DFT results

Formula; Space group; Case; Functional; Remark; Result; experiment
C₄H₄Br₂O₄; P2₁/c, no. 14; -; r²SCAN+rVV10; -; "mean Bader charge (C) 0.87 e; mean Bader charge (H) 0.40 e; mean Bader charge (O) -1.23 e; mean Bader charge (Br) -0.08 e"; -
CaRh₂Ga₉; P6/mmm, no. 191; -; r2SCAN meta-GGA; -; "reflectance (450 nm) 63 %; reflectance (550 nm) 64 %; reflectance (633 nm) 64 %; reflectance (650 nm) 64 %"; -
Ba₃CuPtO₆; C2/c, no. 15; -; r2SCAN meta-GGA; -; distance to the next valence band of its spin 0.06 eV; -
Hf₂(CN₂)N₂; P3̄m1, no. 164; hafnium interstitial (Hfᵢ), in equilibrium with the host's decomposition products; r²SCAN with HSE06 band edges; -; "formation energy with Fermi level at valence band top (charge -2) 13.03 eV; formation energy with Fermi level at valence band top (charge -3) 16.50 eV; formation energy with Fermi level at valence band top (charge -4) 20.78 eV"; -
InGa3P2Sb2; Pm; -; PET-OMat-S (machine-learned potential); -; formation energy -0.16 eV per atom; -
low carnegieite (NaAlSiO₄); -; -; r2SCAN meta-GGA; -; "bulk over shear modulus 1.57; longitudinal sound speed 6.62 km/s; transverse sound speed 3.88 km/s; mean sound speed 4.31 km/s; Debye temperature 542 K; minimum lattice thermal conductivity 1.4 W/(m K)"; -
La₃Pt₄Zn₇; C2/m, no. 12; -; r2SCAN meta-GGA; -; "width of hyperbolic range 0.00 eV; mean interband ε2 from 800 to 2500 nm 46"; -
KTlCu₂Cl₄; I222, no. 23; -; r²SCAN+rVV10; -; distance to the next valence band 0.46 eV; -
GdPdPtIn; P6₃mc, no. 186; -; r2SCAN meta-GGA; -; "electrons per atom (filled shells, Pt 5d) 9.0; band centre from the Fermi level (filled shells, Pt 5d) -3.29 eV; electrons per atom (filled shells, In 5s) 1.2; band centre from the Fermi level (filled shells, In 5s) -6.12 eV; electrons per atom (filled shells, In 5p) 2.1; band centre from the Fermi level (filled shells, In 5p) -3.12 eV"; -
P63/mmc V2GaC(0001) on R-3 Ba2BiSbO6(10-11); -; -; r²SCAN+rVV10 with HSE06 band edges; this method failed a lab check: a barrier's change between two metals on one substrate; hole barrier 1.88 eV; -
bixbyite In2O3; Ia-3; F on O's site next to a vacancy of In; r2SCAN meta-GGA; the host may rearrange around F_O–v_In(+1); metastable transition level above valence band (+1/0) 1.06 eV; -
NaNbS₂; P6̄m2, no. 187; -; PET-MAD-S 1.6 (machine-learned potential); -; volume 18.0 Å³ per atom; NaNbS2 (P63/mmc): volume = 17.81 Å³/atom (diffraction)
RhTeBr; P3m1, no. 156; -; r²SCAN+rVV10; -; "hole mass (in the ab plane) 1.6 m_e; hole mass (along c) 1.3 m_e"; -
TaCuSn₂; P4/nmm, no. 129; -; r2SCAN meta-GGA; -; "field gradient Vzz (Ta) -15.4 ×10²¹ V/m²; field gradient's asymmetry (Ta) 0.00; quadrupole coupling size (Ta) 1181 MHz; highest NQR line (Ta) 253 MHz; field gradient Vzz (Cu) 0.56 ×10²¹ V/m²; field gradient's asymmetry (Cu) 0.00"; -
Tl₃Sc₂VS₆; C2/m, no. 12; -; r2SCAN meta-GGA; -; volume 22.5 Å³ per atom; -
MnFe; Pmma; -; r2SCAN meta-GGA; -; computed band gap 0.00 eV; -